First-principles data

## 3R-WS2 in R3m, -1.2% uniaxial strain along [1-100]
rev-vdW-DF2 results
lowest zone-centre optic mode frequency (negative when imaginary): 291.1 cm^-1
orientation-averaged phonon thermal conductivity at room temperature: 122.4 W/m·K
lattice thermal conductivity perpendicular to the c axis at room temperature: 182.2 W/m·K
average lattice thermal conductivity of the isotopically pure crystal at room temperature: 166.6 W/m·K
measured: unstrained WS2 (P63/mmc): thermal conductivity = 53 W/(m K) (bilayer), thermal conductivity = 124 W/(m K) (in the basal plane, 295 K)

## monoclinic Sn2Ge2SSe3 in Pm, no. 6
rev-vdW-DF2 results
lowest zone-centre optic mode frequency (negative when imaginary): 27.35 cm^-1